Simulation summary

Formula; Space group; System; Functional; Remark; Result; observed
K16LiV8Mn7H48; Fm-3m; (111) surface; r²SCAN+rVV10; -; surface energy per unit area 0.9 J m⁻²; -
BaBiBS4; C2/m; K on Ba's site, in the growth that favours it most; r²SCAN with HSE06 band edges; further charges may be stable; defect formation energy ΔH_D,q (q = -1, E_F = E_V) 1.29 eV; -
tetragonal Ta3Nb5; P4/mmm, #123; -; MACE-MPA-0 (machine-learned potential); -; "elastic stiffness coefficient c44 1.00 GPa; Hill-averaged Poisson ratio 0.469; polycrystalline longitudinal elastic wave velocity v_l 4.012 km/s; isotropic aggregate V_S 0.972 km/s; θ_D from the mean sound velocity 125.4 K"; -
SrLaCuGaO5; Cm; -; r²SCAN shifted to the HSE06 gap; -; "static index of refraction (electronic only) 2.01; high-frequency dielectric constant 4.05; refractive index at 589 nm 2.09; optical birefringence (λ → ∞) 0.203; 589 nm birefringence 0.275; constringence 16"; -
tetragonal BaSrBiF2; I4mm, #107; (100) face, 8.2 Å thick layer; SevenNet-0 (machine-learned potential); -; surface energy per unit area 0.4 J m⁻²; -
TlCu2SnCl8; P-1; -; r²SCAN+U+rVV10; -; "E_above_hull 47 meV atom⁻¹; crystal density 3.99 g/cm³; formation energy with SOC -0.942 eV atom⁻¹"; -
orthorhombic CaMnOSe; Cmc21, #36; -; DFT (r2SCAN); -; bulk modulus B 65 GPa; -
tetragonal Mg2NiRh5B2; P4/mbm, #127; (110) face, outermost layer a half layer of Ni, subsurface MgRh2; DFT (r2SCAN); -; surface energy per unit area 2.0 J m⁻²; -
orthorhombic La2Al2GeS8; Cmc21, #36; -; DFT (r2SCAN); -; "Al quadrupolar coupling constant C_Q (absolute value) 4.07 MHz; highest nuclear quadrupole resonance frequency of aluminum 1.16 MHz; electric field gradient V_zz at Ge 4.67 ×10²¹ V/m²; Ge-site field-gradient asymmetry parameter 0.72; Ge quadrupolar coupling constant C_Q (absolute value) 22.1 MHz; highest nuclear quadrupole resonance frequency of germanium 3.53 MHz"; -
hexagonal Mg3Au; P63/mmc, #194; -; DFT (r2SCAN); -; "average Bader volume of Mg 7.8 Å³; average Bader volume of Au 56.7 Å³"; -
crystalline MoTc electrode on a-HfO2, interfacial oxygen 7 nm⁻²; -; -; r²SCAN with HSE06 band edges; "a learned potential made the glass; doubtful"; p-SBH 3.368 eV; -
CaAgGa2Al; I-4m2; -; DFT (r2SCAN); metallic, and in good metals electrons carry most of the heat; "bulk-to-shear modulus ratio 2.00; longitudinal sound velocity v_L 4.66 km/s; S-wave velocity V_S 2.55 km/s; average speed of sound 2.85 km/s; T_Debye 313 K; theoretical minimum κ_L 0.74 W/(m·K)"; -
C15 HfV2; -; -; PBE+D3; -; "effective isotropic shear modulus μ 4.49 GPa; tensile modulus (isotropic) 13.3 GPa; Poisson's ratio of a randomly oriented polycrystal 0.486; elastic stiffness coefficient c11 163 GPa; elastic stiffness coefficient c12 151 GPa; elastic stiffness coefficient c13 151 GPa"; Poisson's ratio = 0.37 (300 K, ultrasonic), C11 = 128 GPa (Laves C15, 200 K), C12 = 102 GPa (Laves C15, 200 K)
Mo3BN5; P63/mmc; -; DFT (r2SCAN); -; "crystal density 6.45 g/cm³; ΔE vs. competing phases 412 meV atom⁻¹; cohesion energy 5.56 eV atom⁻¹; DOS at the Fermi level 0.39 per eV per atom"; -
cubic Cu3ZnTe4; P-43m, #215; -; SevenNet-l3i5 (machine-learned potential); -; "polycrystalline longitudinal elastic wave velocity v_l 2.639 km/s; isotropic aggregate V_S 0.861 km/s; θ_D from the mean sound velocity 100.7 K"; -
BaFe2CmO5; P4/mmm; -; r²SCAN+U; -; "effective mass of electrons in the (001) plane 6.9 m0; effective electron mass in the c direction 6.6 m0"; -